Simulation summary

| crystal | space group | measured | theory | result |
|---|---|---|---|---|
| AgI (silver iodide) | Fm-3m | AgI (P6mm): volume 34.45 Å³/atom (diffraction) | DFT (r2SCAN) | V/N 28.8 Å^3/atom |
| GaFe6Ge | Fm-3m | - | DFT (r2SCAN) | ΔE_f -0.10 eV atom⁻¹ |
| ScLiTe2 | P-3m1 | - | hybrid DFT (HSE06) | computed bandgap 1.24 eV |
| RhCs2F5 | P4/mmm | - | hybrid DFT (HSE06) | computed minimum direct band gap 2.70 eV |